When a V_K center in SnK4O4 (P-1) (atomic position 2i: 0.26, 0.91, 0.33) is calculated with r²SCAN with HSE06 band edges (remark: further charges may be stable), the number of unpaired spins in charge state 0 is 1 and the number of unpaired spins in charge state -1 is 0.00.

We ran r²SCAN+U on NpInTl2Br8 (P2/m) and found that its volume magnetization μ0M is 0.10 T.

When Ti3O (Cmmm) is calculated with r2SCAN meta-GGA, the Ti 3d partial density of states at the Fermi level per eV per Ti atom is 0.63 and the O 2p partial density of states at the Fermi level per eV per O atom is 0.022.

When PdNiMn6N2 (P4/mmm) is calculated with r2SCAN meta-GGA, the electric field gradient Vzz at Ni is -0.65 ×10²¹ V/m², the quadrupole asymmetry parameter for nickel is 0.00, the abs(CQ) for Ni is 2.55 MHz, the position of the highest-frequency peak in the nickel NQR spectrum is 1.28 MHz, the electric field gradient Vzz at N is -0.50 ×10²¹ V/m² and the quadrupole asymmetry parameter for nitrogen is 0.41.

We ran PET-OMAD-S (machine-learned potential) on Rh9TiHf2 (P-3m1) and found that its frequency of the lowest Γ-point optical mode (negative values denote imaginary frequencies) is 86.03 cm-1.

When the (101) surface of TaAs2 (I4/mmm) (9.5 Å film) is calculated with DFT-LDA (remark: doubtful: it includes the strain energy of another functional's geometry), the surface energy σ is 1.01 J/m^2.

We ran HSE06 hybrid DFT on the (101) CuIr4 surface (I4/m) (t_film = 9.6 Å) and found that its average DOS within approximately ±0.2 eV of the Fermi level is 0.564 states/eV per atom.

We ran GGA-PBEsol on Ga2YLa (P4/mmm) and found that its Debye temperature from elastic constants is 264.1 K.

When Ge2Sn7C (R3m) is calculated with PET-OMat-S (machine-learned potential), the formation enthalpy is 0.36 eV/atom.

We ran r2SCAN meta-GGA on InAu2Ca2 (Immm) and found that its electric field gradient Vzz at Ca is 1.06 ×10²¹ V/m², its quadrupole asymmetry parameter for calcium is 0.18, its abs(CQ) for Ca is 1.04 MHz, its position of the highest-frequency peak in the calcium NQR spectrum is 0.223 MHz, its electric field gradient Vzz at In is -3.40 ×10²¹ V/m² and its quadrupole asymmetry parameter for indium is 0.80.

We ran PBEsol+DMFT on V5Se4 (I4/m) and found that its largest screened d-shell local moment in the paramagnetic phase is 0.376 μB and its largest instantaneous d-shell magnetic moment is 1.937 μB.

When AgNa2LiI4 (I-42m) is calculated with r2SCAN meta-GGA, the average electron effective mass is 0.35 m0.

When SrBa2Si6O12N2 (P-3) is calculated with r2SCAN meta-GGA, the abs(CQ) for Sr is 78.1 MHz, the position of the highest-frequency peak in the strontium NQR spectrum is 13.0 MHz, the electric field gradient Vzz at Si is -3.63 ×10²¹ V/m², the quadrupole asymmetry parameter for silicon is 0.59, the electric field gradient Vzz at N is -3.14 ×10²¹ V/m² and the quadrupole asymmetry parameter for nitrogen is 0.00.

We ran r2SCAN meta-GGA on Sn3ZnPd4Ca2 (P-4m2) and found that its Ca 3d partial density of states at the Fermi level per eV per Ca atom is 0.39, its Pd 4d partial density of states at the Fermi level per eV per Pd atom is 0.24, its Zn 3d partial density of states at the Fermi level per eV per Zn atom is 0.007, its Sn 5s partial density of states at the Fermi level per eV per Sn atom is 0.051 and its Sn 5p partial density of states at the Fermi level per eV per Sn atom is 0.64.

We ran r2SCAN meta-GGA on the (10-1) BaCaC2O6 surface (P21/m) (terminated by O over BaCO) and found that its offset of occupied surface levels above the VB edge is 0.37 eV and its isotropic surface stress f (tensile positive) is 0.0 N/m.

We ran r2SCAN meta-GGA on Sn6SiO8 (F-43m) and found that its formation enthalpy is -1.67 eV/atom.

When Zr2Mg (R-3m) is calculated with optB86b-vdW, the magnetization M is 0.00 μB per atom.

When Pd3Na2O4 (Immm) ([001] axis strained uniaxially by +1%) is calculated with r2SCAN meta-GGA, the frequency of the lowest Γ-point optical mode (negative values denote imaginary frequencies) is 75.77 cm-1.

We ran r²SCAN+rVV10 with HSE06 band edges on magnesium orthogermanate (111) [Fd-3m]/rubidium telluride (111) [Fm-3m] and found that its VBO (Mg2GeO4 relative to Rb2Te) is -1.09 eV and its CBO (Mg2GeO4 relative to Rb2Te) is 1.64 eV.

We ran r2SCAN meta-GGA on ReCuF6 (P-1) and found that its E_hull is 0.0 meV/atom, its crystal binding energy relative to isolated atoms is 4.23 eV/atom, its mass density is 5.93 g/cm^3 and its formation enthalpy with spin-orbit coupling is -2.133 eV/atom.

When ZnYbTlCl7 (P-1) is calculated with r2SCAN meta-GGA, the formation enthalpy is -1.62 eV/atom.

When HfMoSi2C4 (P3m1) is calculated with GGA-PBEsol, the average DOS within approximately ±0.2 eV of the Fermi level is 0.296 states/eV per atom, the C11 is 305.9 GPa, the C12 is 115.8 GPa, the C13 is 134.7 GPa, the C33 is 393.8 GPa and the C44 is -14.76 GPa.

We ran r2SCAN meta-GGA on zircon-type ZrSiO4 and found that its volume is 10.9 Å^3/atom. In experiments on it, the volume is 10.94 Å³/atom (diffraction).

When NiPtS2 (P41) is calculated with r²SCAN+rVV10, the volume is 15.7 Å^3/atom.